First-principles data

compound, space group, case, theory, volume [Å³ per atom], expt.
InGaSe3, Cm, -, r2SCAN+rVV10, 27, -
YCuGeS3, P21/m, -, DFT-HSE06, 21, -
RbMoCl₆, C2/c, -, r2SCAN+U+rVV10, 26, -
VFeF₆, R3̄, -, HSE12, 13, -
B₆TeO₁₂, R3̄, -, DFT-r2SCAN, 10, -
ordered HgIn₀.₅GaAl₀.₅S₄, P4̄, -, HSE06+D3, 22, -
platinum diselenide, R3̄m, -, rev-vdW-DF2, 22, PtSe2 (P-3m1): volume = 20.18 Å³/atom (diffraction)
KCu₂Cl₄F, P1̄, -, DFT-r2SCAN, 23, -
La₂ScIr₄Sb₃, P4̄m2, -, DFT-r2SCAN, 22, -
MoPO₅, C2/c, at 6 GPa, N12, 11, "MoPO5 (Cc) at ambient pressure: volume = 12.23 Å³/atom (300 K, diffraction)"
VFe₆Pd₁₂, R3̄, -, DFT-r2SCAN, 14, -
ZrSe3, Cmcm, at 4 GPa, rev-vdW-DF2, 22, ZrSe3 (P21/m) at ambient pressure: volume = 23.89 Å³/atom (diffraction)
TlY2Ta3O12, P2/c, -, DFT-r2SCAN, 13, -
YSc3Sb3Te, Imma, -, DFT-PBEsol, 26, -
Mo₂GaC, P6̄m2, -, BLYP, 14, -
Cs₄In₂S₅, P1̄, -, r2SCAN+rVV10, 34, -